crystal  space group  system  functional  remark  result  experiment
zirconium oxide  Pca21  Ti incorporated on the Zr sublattice, site fraction 1/16  DD-r²SCANH  -  computed largest energy gap near the Fermi level 5.446 eV; computed energy gap between occupied and unoccupied states 5.446 eV  undoped ZrO2 (P21/c): band gap 5.5 eV
TlGeI3  Pnma  -  HSE06  -  computed largest energy gap near the Fermi level 2.630 eV; computed energy gap between occupied and unoccupied states 2.630 eV  -
PbC4O4  I41/amd  neutral O interstitial, 36-atom cell  GGA-PBEsol  doubtful  computed largest energy gap near the Fermi level 2.125 eV  -
MgZn7S5Se3  P3m1  As substituting for S (site 5 of 5), 1 in 15  GGA-PBEsol  -  computed largest energy gap near the Fermi level 1.427 eV; computed energy gap between occupied and unoccupied states 0.000 eV  -
B2CaH8  P42/m  Al incorporated on the B sublattice, site fraction 1/8  DD-RSH-CAM  -  computed largest energy gap near the Fermi level 7.851 eV; computed energy gap between occupied and unoccupied states 7.851 eV  -
Ba3W2O9 (barium tungsten oxide)  R-3c  Rh incorporated on the W sublattice, site fraction 1/4  r²SCAN  -  computed largest energy gap near the Fermi level 1.869 eV; computed energy gap between occupied and unoccupied states 1.252 eV  -
YC3O6H3  R3m  -  GW (G₀W₀@HSE06)  -  computed largest energy gap near the Fermi level 7.746 eV; computed energy gap between occupied and unoccupied states 7.746 eV  -
BaMnPtO6 (barium manganese platinum oxide)  P312  -  GGA-PBEsol  doubtful: the moment doesn't fit the electron count, so bands are partly filled on this k-mesh  computed largest energy gap near the Fermi level 0.349 eV; computed energy gap between occupied and unoccupied states 0.000 eV  -
GeN3YZn  Cc  neutral vacancy on the Zn sublattice, 36 atoms per supercell  HSE06  -  computed largest energy gap near the Fermi level 1.557 eV; computed energy gap between occupied and unoccupied states 1.517 eV; total spin moment per cell 2 μ_B; highest spin magnetic moment among all atomic sites 0.637 μ_B  -
scheelite-type SrMoO4  I41/a  Co substituting for Mo, 25% Co  r²SCAN+rVV10  -  computed largest energy gap near the Fermi level 1.168 eV; computed energy gap between occupied and unoccupied states 0.609 eV  -
Al2As6BGa3  P1  Zn incorporated on the Al sublattice (site 1 of 2), site fraction 1/4  HSE06  -  computed largest energy gap near the Fermi level 0.848 eV; computed energy gap between occupied and unoccupied states 0.000 eV  -
double perovskite GeLa2MgO6  -  H incorporated on the O sublattice, site fraction 1/18  optB88-vdW  -  computed largest energy gap near the Fermi level 3.232 eV; computed energy gap between occupied and unoccupied states 0.000 eV  -